Simulation summary

[B3LYP] Ni3Si [Pm-3m]: isotropic shear modulus = 89.0 GPa, E (polycrystalline average) = 233 GPa, Poisson's ratio of a randomly oriented polycrystal = 0.309, stiffness matrix element C11 = 292 GPa, stiffness matrix element C12 = 159 GPa, stiffness matrix element C13 = 159 GPa [lab value: Young's modulus = 139.3 GPa]
[PBE0] cubic BaTiO3 [Pm-3m]: isotropic shear modulus = 122 GPa, E (polycrystalline average) = 301 GPa, Poisson's ratio of a randomly oriented polycrystal = 0.232, stiffness matrix element C11 = 322 GPa, stiffness matrix element C12 = 120 GPa, stiffness matrix element C13 = 120 GPa [lab value: Young's modulus = 120 GPa (cubic, ceramic, above Tc), C11 = 214 GPa (cubic), C12 = 140 GPa (cubic); BaTiO3 (P4mm): Poisson's ratio = 0.3 (ceramic, poled, 5.55 g/cm3); BaTiO3 (tetragonal, P4mm): shear modulus = 67 GPa (polycrystal, 293 K, isotropic average from single-crystal data)]
[SCAN] filled skutterudite PrRu4P12: isotropic shear modulus = 113 GPa, E (polycrystalline average) = 280 GPa, Poisson's ratio of a randomly oriented polycrystal = 0.238, stiffness matrix element C11 = 324 GPa, stiffness matrix element C12 = 105 GPa, stiffness matrix element C13 = 105 GPa
[optB88-vdW] catangasite (Ca3Ga3TaSi2O14): isotropic shear modulus = 37.1 GPa, E (polycrystalline average) = 99.8 GPa, Poisson's ratio of a randomly oriented polycrystal = 0.346, stiffness matrix element C11 = 153 GPa, stiffness matrix element C12 = 75.2 GPa, stiffness matrix element C13 = 77.5 GPa [lab value: C11 = 156.4 GPa (296 K, at constant electric field), C12 = 74.6 GPa (296 K, at constant electric field), C13 = 70.6 GPa (4.2 K, ultrasonic pulse-echo)]